CdCl2-type nickel chloride (space group No. 166), -2% (0001) biaxial strain | rev-vdW-DF2 | lowest optical phonon at the zone centre (negative if imaginary) 170.8 cm⁻¹
Zr2RuC (space group P63/mmc) | PBEsol | lowest optical phonon at the zone centre (negative if imaginary) 54.66 cm⁻¹ | resistivity from phonons at 300 K (in the basal plane) 78.09 μΩ cm | resistivity from phonons at 300 K (along c) 46.03 μΩ cm | electron-phonon coupling constant λ 1.362 | electrons' mean free path at 300 K 2.087 nm
GaAl3N4 (space group No. 115) | PET-OMAD-S (machine-learned potential) | lowest optical phonon at the zone centre (negative if imaginary) 177.2 cm⁻¹
marcasite-type ruthenium diarsenide (space group No. 58), -2.25% (100) biaxial strain | PBEsol | lowest optical phonon at the zone centre (negative if imaginary) 127.7 cm⁻¹ | mean lattice thermal conductivity at 300 K 39.29 W/(m K) | mean lattice thermal conductivity at 300 K with a single isotope of each element 41.44 W/(m K) [experiment: unstrained RuAs2 (Pnnm): thermal conductivity = 16 W/(m K) (polycrystal, 295 K, laser flash)]
TiSi2C3 (space group No. 119), +0.5% (001) biaxial strain | PBEsol | lowest optical phonon at the zone centre (negative if imaginary) 211.6 cm⁻¹ | mean lattice thermal conductivity at 300 K 102.9 W/(m K) | lattice thermal conductivity across the c axis at 300 K 128.1 W/(m K) | mean lattice thermal conductivity at 300 K with a single isotope of each element 113.9 W/(m K)
BaPd2Sb2 (space group P4/mmm) | PBEsol | lowest optical phonon at the zone centre (negative if imaginary) 49.41 cm⁻¹
GaB3P4 (space group No. 215) | PBE+D3(BJ) | lowest optical phonon at the zone centre (negative if imaginary) 173.4 cm⁻¹
ScInAlN3 (space group P3m1), +3% uniaxial strain along [0001] | PET-OMat-S (machine-learned potential) | lowest optical phonon at the zone centre (negative if imaginary) 109.5 cm⁻¹
ScGaN2 (space group No. 115) | PBEsol | lowest optical phonon at the zone centre (negative if imaginary) 124.1 cm⁻¹ | mean lattice thermal conductivity at 300 K 50.29 W/(m K) | lattice thermal conductivity across the c axis at 300 K 61.26 W/(m K) | lattice thermal conductivity along the c axis at 300 K 28.36 W/(m K) | mean lattice thermal conductivity at 300 K with a single isotope of each element 52.05 W/(m K)
Co3PdNi3 (space group No. 146) | PET-OMat-S (machine-learned potential) | lowest optical phonon at the zone centre (negative if imaginary) 145.1 cm⁻¹
BiSb5Te6 (space group No. 156) | PET-OMAD-S+D3(BJ) (machine-learned potential) | lowest optical phonon at the zone centre (negative if imaginary) 28.76 cm⁻¹
Ga3NP2 (space group No. 119), -0.75% (001) biaxial strain | PBEsol | lowest optical phonon at the zone centre (negative if imaginary) 87.98 cm⁻¹ | mean lattice thermal conductivity at 300 K 34.13 W/(m K) | lattice thermal conductivity across the c axis at 300 K 37.06 W/(m K) | mean lattice thermal conductivity at 300 K with a single isotope of each element 35.32 W/(m K)
Sn2GeSe6 (space group No. 162), +2.4% (0001) biaxial strain | r²SCAN+D3(BJ) | lowest optical phonon at the zone centre (negative if imaginary) 59.57 cm⁻¹
LiHgAs (space group F-43m) | PBEsol+D3 | lowest optical phonon at the zone centre (negative if imaginary) 142.4 cm⁻¹
InAuPdAg (space group No. 156) | SevenNet-0 (machine-learned potential) | lowest optical phonon at the zone centre (negative if imaginary) 76.15 cm⁻¹
R8 Si (space group R-3), +1% uniaxial strain along [0001] | r2SCAN | lowest optical phonon at the zone centre (negative if imaginary) 152.1 cm⁻¹
rock-salt hafnium carbide (space group No. 225), +4.5% shear, axes [001] and [110] | r2SCAN | lowest optical phonon at the zone centre (negative if imaginary) 403.7 cm⁻¹
CaCN2 (calcium cyanamide) (space group No. 166), -0.75% (0001) biaxial strain | PBEsol | lowest optical phonon at the zone centre (negative if imaginary) 252.3 cm⁻¹
Al6C5 (space group No. 12) | SevenNet-0 (machine-learned potential) | lowest optical phonon at the zone centre (negative if imaginary) -124.1 cm⁻¹
TiMoN (space group No. 109) | MACE-MPA-0 (machine-learned potential) | lowest optical phonon at the zone centre (negative if imaginary) 125.7 cm⁻¹
TaPt2Al (space group No. 123) | PBEsol | lowest optical phonon at the zone centre (negative if imaginary) 84.88 cm⁻¹
hcp magnesium (space group No. 194) | PBEsol | lowest optical phonon at the zone centre (negative if imaginary) 128.2 cm⁻¹ | resistivity from phonons at 300 K (in the basal plane) 4.011 μΩ cm | resistivity from phonons at 300 K (along c) 3.425 μΩ cm | electrons' mean free path at 300 K 26.31 nm [experiment: resistivity = 4.5 μΩ cm (hcp, in the basal plane, 293 K), resistivity = 3.94 μΩ cm (single crystal, along c, 300 K)]
D022 titanium trialuminide, pressurized to 6 GPa | PET-OMat-S (machine-learned potential) | lowest optical phonon at the zone centre (negative if imaginary) 220.1 cm⁻¹
TiWN2 (space group P-6m2), on the lattice of HfWN2 | PBEsol | lowest optical phonon at the zone centre (negative if imaginary) 177.6 cm⁻¹